When Ta4FeGe3 (space group I4/mcm) is calculated with r2SCAN, the Ta 5d partial density of states at the Fermi level per eV per Ta atom is 0.53, the Fe 3d partial density of states at the Fermi level per eV per Fe atom is 0.62, the Ge 4s partial density of states at the Fermi level per eV per Ge atom is 0.009 and the Ge 4p partial density of states at the Fermi level per eV per Ge atom is 0.10.
When Hf₂TiNbO (space group P4/mmm) is calculated with r2SCAN, the optical dielectric constant (real part, 633 nm) is -4.9 and the imaginary part of the dielectric constant at a wavelength of 633 nm is 20.
We ran r2SCAN on MgZr₃NiIr₂Al₂ (space group Amm2) and found that its stiffness matrix element C44 is 64.3 GPa, its stiffness matrix element C55 is 86.8 GPa and its stiffness matrix element C66 is 87.3 GPa.
When Te vacancy in Sr2TeF2 (space group I4/mmm) (in the growth that favours it most) is calculated with r2SCAN with HSE06 band edges (remark: further charges may be stable), the E_form at the VBM (q = +2) is -3.29 eV, the E_form at the VBM (q = +1) is -1.76 eV and the E_form at the VBM (q = 0) is 0.51 eV.
We ran r2SCAN on CrNi₆Al (space group P4/mmm) and found that its bulk modulus K is 199 GPa.
We ran r2SCAN on Rb₂LiInF₆ (space group Fm3̄m) and found that its E_above_hull is 0.0 meV atom⁻¹, its energy of cohesion is 4.10 eV atom⁻¹ and its calculated density is 4.59 g/cm3.
When CuU₃O₁₀ (space group P1̄) is calculated with r2SCAN and HSE06, the high-frequency relative permittivity is 4.26, the ionic permittivity is 8.57, the refr. index is 2.06, the double refraction is 0.186, the sub-bandgap reflectance is 0.121 and the electronic polarizability is 25.6 Å³ per formula unit.
We ran SCAN+rVV10 on W₄AlB (space group I422) and found that its theoretical energy band gap is 0.0 eV.
When Ca vacancy in Ba2CaTeO6 (space group Fm-3m) is calculated with r2SCAN with HSE06 band edges, the zero-phonon transition energy for electron capture by the q = -1 defect is 4.05 eV, the reorganization energy for electron capture by the q = -1 defect is 1.34 eV, the mean phonon energy Eph for capture of an electron by the -1 charge state is 52 meV, the lower limit on the Huang–Rhys factor for electron capture by a center of charge -1 is 25.7, the classical activation energy for non-radiative electron capture by a centre of charge -1 is 1.37 eV and the luminescence peak if a centre of charge -1 captures an electron radiatively is 2.71 eV.
We ran r2SCAN+rVV10 on Fm-3m CdO(100) on Fm-3m Li2O(111) and found that its interface separation energy is 0.70 J/m^2, its minimum atom–atom distance between film and substrate is 2.02 Å and its interface dipole (ID) is 1.04 eV.
When an interstitial H atom (Hᵢ) in HgPbP₁₄ (space group Pnma) is calculated with DD-RSH-CAM, the (+/-) charge transition level above the VBM is 1.47 eV and the (+/-) charge transition level below the CBM is 0.63 eV.
We ran r2SCAN on TiMoN₂ (101̄2) (space group P6₃/mmc) and found that its WF is 4.2 eV.
When ErCoSn (space group Pnma) is calculated with r2SCAN, the average vacancy-set energy is 1.54 eV.
We ran PET-OMAD-S (machine-learned potential) on TiNbCuAl₃ (space group R3m) and found that its formation enthalpy is -0.4 eV atom⁻¹.
When Ti4TaC4 (space group I4/m) is calculated with r2SCAN (remark: metallic, and in good metals electrons carry most of the heat), the ratio of bulk to shear moduli (K/G) is 1.42, the compressional wave velocity is 8.06 km s⁻¹, the transverse elastic wave velocity vt is 4.86 km s⁻¹, the vm is 5.37 km s⁻¹, the Debye temperature θD is 710 K and the κph,min is 1.9 W m⁻¹ K⁻¹.
We ran HSE06 on BiZrS₂ (space group C2/c) and found that its theoretical band gap with SOC is 0.00 eV.
We ran r2SCAN on Ti₅Ge₃C (space group P6₃/mcm) and found that its perceptual lightness L* is 77, its color coordinate a* is -4, its b* is 5 and its CIELAB chroma is 7.
In experiments on ZnCo2O4 (Fd-3m), the band gap is 1.3 eV (film, x-ray photoemission and absorption with optical spectroscopy). We ran HSE06 on spinel zinc cobaltite (on the r2SCAN+U structure) and found that its theoretical minimum direct band gap is 4.04 eV.
When ErPt₂Sn (space group P6₃/mmc) is calculated with r2SCAN (remark: metallic, and in good metals electrons carry most of the heat), the ratio of bulk to shear moduli (K/G) is 2.67, the compressional wave velocity is 3.94 km s⁻¹, the transverse elastic wave velocity vt is 1.97 km s⁻¹, the vm is 2.21 km s⁻¹, the Debye temperature θD is 243 K and the κph,min is 0.60 W m⁻¹ K⁻¹.
We ran LDA on MgPt₆Sn (space group P4/mmm) and found that its formation enthalpy is -0.5 eV atom⁻¹.
When ZrPt₃Al₂ (space group P6₃/mmc) is calculated with r2SCAN, the ε2 at 3 eV excluding the intraband (Drude) term is 13 and the ε2 at 5 eV excluding the intraband (Drude) term is 11.
When Sn3S2Br2 (space group C2/m) is calculated with r2SCAN+rVV10, the in-plane conduction-band effective mass is 0.27 m₀, the density of states effective mass for electrons is 0.27 m₀, the effective DOS Nc (T = 300 K) is 3.5e+18 cm⁻³, the CB1–CB2 separation is 1.14 eV, the effective mass of a hole (m*h) is 0.41 m₀ and the in-plane mh* is 0.32 m₀.
When Sn₂Te₃ (space group Pnma) is calculated with r2SCAN+rVV10, the resistivity × MFP, worst axis is 834 ×10⁻¹⁶ Ω m².
When Sc₆S₂Se₂Te₅ (space group C2/m) is calculated with HSE06+D3(BJ), the theoretical lowest direct band-gap energy E_dir is 1.377 eV.
We ran PBEsol on TaPd₂Pt (space group P4/mmm) (remark: without LO-TO splitting) and found that its highest-frequency Γ mode without LO–TO splitting is 203 cm-1.
When NiScGaO₄ (space group Imma) (at 300 K) is calculated with r2SCAN+U, the lattice thermal conductivity κL is 29 W m⁻¹ K⁻¹, the isotopically pure lattice thermal conductivity is 29 W m⁻¹ K⁻¹, the phonon thermal conductivity κph in grains of size 100 nm is 12 W m⁻¹ K⁻¹, the lattice heat diffusivity is 9.9 mm²/s, the isochoric volumetric heat capacity is 2.90 MJ/(m³ K) and the heat-capacity-weighted mean anharmonic linewidth relative to frequency (%) is 1.1.
When the largely disordered AuCr/a-HfO₂ interface, with 2 interfacial O atoms per nm² is calculated with r2SCAN (remark: a learned potential made the glass; this method failed its lab check), the effective work function of the metal on the dielectric is 4.591 eV.
When Y₄AlGe₄ (space group C2/m) is calculated with r2SCAN, the stiffness matrix element C46 is 6.6 GPa.
When Cs₃F₂Br (space group P3̄m1) (-4.5% biaxial strain in the (10-10) plane, other dimensions held) is calculated with HSE12+SOC, the theoretical energy band gap is 6.0 eV.
When O on the F site (O_F) in barium fluorotitanate (BaTiF₆) (space group R3̄m) (in the growth that favours it most) is calculated with r2SCAN with HSE06 band edges, the E_form at the VBM (q = 0) is 2.07 eV and the E_form at the VBM (q = -1) is 5.55 eV.
We ran r2SCAN on TiMnFe₄ (space group F4̄3m) (+1.12% shear strain between [001] and [110]) (remark: doubtful) and found that its D(E) averaged from about 0.2 eV below to about 0.2 eV above EF is 0.426 states/eV per atom, its spin polarisation near the Fermi level is 38.86 % and its maximum site-projected spin moment is 3.599 Bohr magnetons.
When KRu₂P₂ (space group I4/mmm) is calculated with r2SCAN, the modulus of the ruthenium nuclear quadrupole coupling e²Qq/h is 83.1 MHz, the highest-frequency Ru NQR line is 24.9 MHz, the principal component of the electric field gradient at the phosphorus site is -1.08 ×10²¹ V/m² and the EFG asymmetry (P) is 0.00.